Formula	Symmetry	Functional	Result	measured
Pu$_3$BrCl$_7$	P3m1	HSE06 hybrid DFT	computed least direct gap 0.19 eV	-
PbCu$_2$O$_2$	C2/c	r2SCAN+U	computed least direct gap 1.41 eV	band gap = 1.7 eV (powder, optical measurement)
CaScAsO	Pmma	HSE06 hybrid DFT	computed least direct gap 0.60 eV; computed band gap with spin-orbit coupling 0.46 eV; computed least direct gap with spin-orbit coupling 0.58 eV	-
NaMgBeF$_5$	C2/c	HSE06 hybrid DFT	computed least direct gap 9.54 eV; computed band gap with spin-orbit coupling 9.53 eV	-
La$_3$BiO$_4$Cl$_4$	Amm2	HSE06 hybrid DFT	computed least direct gap 5.16 eV; computed band gap with spin-orbit coupling 4.41 eV; computed least direct gap with spin-orbit coupling 4.61 eV	-
MgVSi$_2$O$_6$	C2/c	HSE06 hybrid DFT	computed least direct gap 3.59 eV	-
RuBr$_4$	P2/m	HSE06 hybrid DFT	computed least direct gap 1.56 eV	-
SiPN$_3$	P2$_1$	GW (G0W0@r2SCAN)	computed least direct gap 6.83 eV; quasiparticle weight at valence top 0.80; quasiparticle weight at conduction bottom 0.83	-
Cd$_5$SeS$_4$	I$\bar{4}$	HSE06 hybrid DFT	computed least direct gap 1.96 eV	-
Ag$_2$CO$_3$	C2/c	HSE06 hybrid DFT	computed least direct gap 2.99 eV; computed band gap with spin-orbit coupling 2.09 eV	Ag2CO3 (monoclinic, P21/m): band gap = 2.36 eV (powder, UV-vis diffuse reflectance)
TaNb$_2$O$_7$F	Cmmm	HSE06 hybrid DFT	computed least direct gap 3.88 eV; computed band gap with spin-orbit coupling 3.21 eV; computed least direct gap with spin-orbit coupling 3.87 eV	-
LuBiTe$_3$	R3m	HSE06 hybrid DFT	computed least direct gap 1.42 eV; computed band gap with spin-orbit coupling 0.08 eV; computed least direct gap with spin-orbit coupling 0.08 eV	-
CaVO$_2$	R$\bar{3}$m	HSE06 hybrid DFT	computed least direct gap 3.37 eV	-
W$_3$MoSe$_4$S$_4$	P$\bar{6}$m2	HSE06 hybrid DFT	computed least direct gap 0.90 eV; computed band gap with spin-orbit coupling 0.60 eV; computed least direct gap with spin-orbit coupling 0.60 eV	-
GdNi2O4	C2/c	r2SCAN+U	computed least direct gap 1.33 eV	-
RbSb2(C2O4)F5	P212121	HSE06 hybrid DFT	computed least direct gap 4.70 eV; computed band gap with spin-orbit coupling 4.61 eV; computed least direct gap with spin-orbit coupling 4.68 eV	-
Cd$_6$FeO$_8$	I4/mmm	HSE06 hybrid DFT	computed least direct gap 1.38 eV	-
Fr$_2$TlSbI$_6$	Fm$\bar{3}$m	r2SCAN+rVV10	computed least direct gap 0.81 eV; computed band gap with spin-orbit coupling 0.16 eV; computed least direct gap with spin-orbit coupling 0.16 eV	-
zinc blende AlP	-	optB88-vdW	computed least direct gap 3.14 eV	smallest direct gap = 3.62 eV
KNiAsF$_6$	P3	HSE06 hybrid DFT	computed least direct gap 5.57 eV	-
Ac(SH)S	P21/c	r2SCAN+rVV10	computed least direct gap 2.82 eV; computed band gap with spin-orbit coupling 2.77 eV	-
SrBe2MnF8	C2/m	HSE06 hybrid DFT	computed least direct gap 6.04 eV	-
Sr$_2$Ti$_6$O$_{13}$	C2/m	r2SCAN+U	computed least direct gap 0.86 eV	-
Ca$_4$MgSe$_5$	R$\bar{3}$m	GW (G0W0@r2SCAN)	computed least direct gap 4.70 eV; quasiparticle weight at valence top 0.79; quasiparticle weight at conduction bottom 0.81; computed band gap with spin-orbit coupling 3.90 eV; computed least direct gap with spin-orbit coupling 4.59 eV	-